Na2B5H5O11 (Pna21, Z = 4, 293 K, diffraction) was studied experimentally, and its unit-cell volume equals 869.7 Å³.
MgH4C4O6 (I222, Z = 4, 273 K, diffraction) was studied experimentally, and its unit-cell volume equals 569.3 Å³.
LiMgN (Pnma, Z = 4, powder) was studied experimentally, and its unit-cell volume equals 125.9 Å³.
TlBa2CuO5 (1021, tetragonal, P4/mmm, 9 atoms per cell, ceramic, 298 K, powder x-ray diffraction) was studied experimentally, and its unit-cell volume equals 145.1 Å³.
TiNi2Sn (Fm-3m, Z = 4) was studied experimentally, and its unit-cell volume equals 225.9 Å³.
As measured, MgCuSb (F-43m, 12 atoms per cell, diffraction) is found to have a unit-cell volume of 234.7 Å³.
As measured, Sr4PtO6 (R-3c, hexagonal axes, 66 atoms per cell, diffraction) is found to have a unit-cell volume of 977.7 Å³.
SiO2 (tetragonal, P43212, 12 atoms per cell) was studied experimentally, and its unit-cell volume equals 170.9 Å³.
Sc6Te2Rh (P-62m, Z = 1, diffraction) was studied experimentally, and its unit-cell volume equals 198 Å³.
AlB2 (AlB2 type, P6/mmm, 3 atoms per cell) was studied experimentally, and its unit-cell volume equals 25.58 Å³.
Nb3Ge (Pm-3n, Z = 2, powder, X-ray diffraction) was studied experimentally, and its unit-cell volume equals 136.1 Å³.
GdN (Fm-3m, Z = 4) was studied experimentally, and its unit-cell volume equals 123.1 Å³.
H12C6SO4 (P212121, Z = 4, 238 K, diffraction) was studied experimentally, and its unit-cell volume equals 876.6 Å³.
As measured, CsNb3P3O15 (Pnnm, 88 atoms per cell, diffraction) is found to have a unit-cell volume of 1283 Å³.
PuSe (NaCl type, Fm-3m, Z = 4) was studied experimentally, and its unit-cell volume equals 192.1 Å³.
As measured, Pd3Ti (DO24, P63/mmc, 16 atoms per cell) is found to have a unit-cell volume of 233.9 Å³.